Calculated properties

Zr$_{2}$S$_{3}$Te [#156], v$_{\mathrm{Zr}}^{×}$ defect (3-fold site), 24-atom cell, from the pure elements; r2SCAN+D3(BJ)-ATM+SOC (remark: doubtful: it includes the strain energy of another functional's geometry); defect formation enthalpy ΔH$_{f}$: 4.38 eV
LuRbS$_{2}$ [#166]; DFT (PBEsol); theoretical direct gap E$_{g}$,dir: 2.915 eV
MoRuCl$_{6}$ [#146]; r2SCAN+U; crystal density: 3.41 g cm⁻³; formation energy ΔE$_{cp}$ relative to the most competing phases: 11 meV per atom
dimagnesium iron hexahydride (Mg$_{2}$FeH$_{6}$) [#225]; HSE06 hybrid DFT; theoretical minimum direct energy gap: 4.25 eV
BaMgH4 [Cmcm]; HSE06 hybrid DFT; theoretical bandgap energy: 3.25 eV
TcScB$_{4}$ [#65]; r2SCAN meta-GGA; atomic volume: 9.6 Å³/atom
carbon (C) [#227], +2% biaxial strain in the (001) plane; PET-OMAD-S+D3(BJ) (machine-learned potential); κ$_{l}$,avg (300 K): 1793 W/m·K; lattice thermal conductivity perpendicular to the c axis at 300 K: 1805 W/m·K; lattice thermal conductivity in the c direction at 300 K: 1767 W/m·K; lattice thermal conductivity (κ$_{xx}$ + κ$_{yy}$ + κ$_{zz}$)/3 at 300 K with one isotope per element: 2421 W/m·K [expt.: unstrained C (Fd-3m): thermal conductivity 2400 W/(m K) (single crystal, 295 K); unstrained C (diamond, Fd-3m): thermal conductivity 2000 W/(m K) (293 K), thermal conductivity 2000 W/(m K)]
defect chalcopyrite cadmium selenogallate; r2SCAN+D4; atomic volume: 25.6 Å³/atom [expt.: volume 25.28 Å³/atom (diffraction)]